DFT results

| crystal | symmetry | case | theory | atomic volume [Å3/atom] | measured |
|---|---|---|---|---|---|
| Ag7In | Fm-3m | - | r2SCAN | 17.8 | - |
| CuFe2GeC2O4F12 | C2/c | - | r2SCAN+rVV10 | 12.8 | - |
| CuSScSe2Sn | Cmcm, orthorhombic | - | r2SCAN | 20.9 | - |
| Ca2BiO2(AsO4) | Cmc21 | - | r2SCAN | 14.7 | volume 14.75 Å³/atom (diffraction) |
| Al4ScW2 | I4/mmm, tetragonal | - | r2SCAN | 16.5 | - |
| Co4MgY | F-43m, cubic | - | r2SCAN | 14.4 | - |
| Nd2Si4Ta3 | P21/c, monoclinic | - | r2SCAN | 18.6 | - |
| As16Te3 | R-3m | - | r2SCAN+rVV10 | 23.4 | - |
| BMoW | Fmmm, orthorhombic | - | r2SCAN | 12.2 | - |
| AuNi2Sn | P4/mmm, tetragonal | - | PBEsol | 14.2 | - |
| delafossite YCuO2 | R-3m | +3% biaxial strain in the (0001) plane | PET-OMAD-S+D3(BJ) (machine-learned potential) | 15.4 | - |
| Hg2MgS4Zn | R3m, rhombohedral | - | r2SCAN | 23.5 | - |
| Co2GeMn2SiV2 | P-4m2, tetragonal | - | r2SCAN | 11.4 | - |
| TiMo2Ge6 | C222 | - | HSE06 | 15.1 | - |
| Ca4CuRhZn2 | P-6m2, hexagonal | - | r2SCAN+rVV10 | 27.6 | - |
| lithium permanganate (LiMnO4) | Cmcm, orthorhombic | - | r2SCAN | 11.9 | volume 12.27 Å³/atom (diffraction) |
| Na4PuMo4O16 | I41/a | - | r2SCAN+U | 15.0 | - |
| InLa2Pt4Si3 | P-4m2, tetragonal | -1% biaxial strain in the (001) plane | PBEsol | 18.8 | - |
| C5Si2Ta2Ti | P3m1, trigonal | at 10 GPa | r2SCAN | 11.9 | - |
| BiInTi6 | Pm-3, cubic | - | r2SCAN+rVV10 | 18.1 | - |
| C16H12Br2CuN8 | P-1, triclinic | - | r2SCAN+rVV10 | 11.2 | volume 11.72 Å³/atom (293 K, diffraction) |
| Ca6S5Te | C2/m | - | PBEsol | 23.8 | - |
| OSe3Si2 | C2/m, monoclinic | - | HSE06+D3 | 26.0 | - |
| zirconium germanate (ZrGeO4) | Cmmm, orthorhombic | +1.5% biaxial strain in the (001) plane | MACE-MPA-0 (machine-learned potential) | 11.8 | unstrained ZrGeO4 (I41/a): volume 10.41 Å³/atom (diffraction) |
| BaMg2Sb2 | P-3m1 | - | SevenNet-0 (machine-learned potential) | 33.2 | volume 31.92 Å³/atom (diffraction) |
| T′-lanthanum cuprate | I4/mmm, tetragonal | +3% biaxial strain in the (110) plane | PET-MAD-S 1.6 (machine-learned potential) | 14.9 | unstrained La2CuO4 (Cmce): volume 13.63 Å³/atom (diffraction) |
| niobium nitride (NbN) | P-62m, hexagonal | - | r2SCAN | 11.5 | NbN (Fm-3m): volume 10.57 Å³/atom (diffraction) |
| β-Cl2Cu5O8Se2 | - | - | r2SCAN+U | 13.7 | volume 13.49 Å³/atom (diffraction) |
| MoO2 | I41/amd | - | r2SCAN+U | 12.9 | MoO2 (P21/c): volume 10.83 Å³/atom (diffraction) |
| La4RuSn8 | Pmm2, orthorhombic | - | r2SCAN | 28.5 | - |
| Br6CdTl2Zn | P1, triclinic | - | r2SCAN+rVV10 | 31.7 | - |
| C12H11Cl3CoN6 | P-1 | at 0.5 GPa | r2SCAN+rVV10 | 11.2 | C12H11Cl3CoN6 (P-1) at ambient pressure: volume 11.87 Å³/atom (100 K, diffraction) |